| formula | space group | case | method | remark | magnetic moment [μB/atom] | experiment |
|---|---|---|---|---|---|---|
| CuNi2TeO6 | P1 | - | r2SCAN+U | - | 0.1 | - |
| Fe₄PtNi | P6/mmm, #191 | -1% (0001) biaxial strain | LDA | - | 1.3 | - |
| Mn₂RhS₆ | C2/m, #12 | - | r2SCAN+rVV10 | - | 0.6 | - |
| Tl₄Ge₇S₃ | P3̄m1, #164 | - | r2SCAN+rVV10 | - | 0.0 | - |
| Co₂Al₂GaSi | Imma, #74 | - | GAM | - | 0.0 | - |
| NiAs-type nickel selenide | - | - | r²SCAN | - | 0.0 | - |
| Cs₂LiCrH₆ | P3̄m1, #164 | using the Rb₂LiCrH₆ cell parameters | PBEsol | - | 0.3 | - |
| Ba₁₁As₄Se₅ | C2, #5 | - | r²SCAN | - | 0.0 | - |
| Ba₂Eu₃Cu₂Mn₂O₁₂ | I4/mmm, #139 | - | r2SCAN+U | - | 0.0 | - |
| CeCuOS | P4/nmm | - | HSE06+SOC | - | 0.2 | - |
| Co2Pd6Ni | Fmmm | -0.75% biaxial strain in the (001) plane | r²SCAN | - | 0.8 | - |
| PbCo(SO₄)₂ | C2/m, #12 | - | r2SCAN+U | - | 0.0 | - |
| La₂MnO₂Se₂ | Cmc2₁, #36 | - | r²SCAN | - | 0.0 | - |
| PbYPuO₆ | P3̄1c, #163 | - | r2SCAN+U | - | 0.0 | - |
| Cs₈Ga₁₁ | R3̄c, #167 | - | r²SCAN | - | 0.1 | - |
| SrPuCl₄ | C2/c, #15 | - | r2SCAN+rVV10 | - | 1.0 | - |
| FePdCu2 | I-4m2 | spins parallel | LDA | - | 0.8 | - |
| MnRhP | Pnma, #62 | - | r²SCAN | - | 1.1 | MnRhP (P-62m): saturation moment per atom 1 μB (4.2 K, magnetization) |
| FrAgUSe₃ | Cmcm, #63 | - | r2SCAN+rVV10 | - | 0.3 | - |
| LaSc3Si3 | P21/c | - | r²SCAN | the magnetic order is undecided | 0.1 | - |
| zirconium trichloride | P6₃/mcm, #193 | - | optB86b-vdW | - | 0.0 | - |
| olivine-type lithium nickel phosphate | - | - | LAK | in its own antiferromagnetic order | 0.0 | - |
| Ni₃Pt₄ | R3, #146 | - | r²SCAN | - | 0.6 | - |
| Sc₅Ti₃N₈ | R3̄m, #166 | - | r²SCAN | - | 0.0 | - |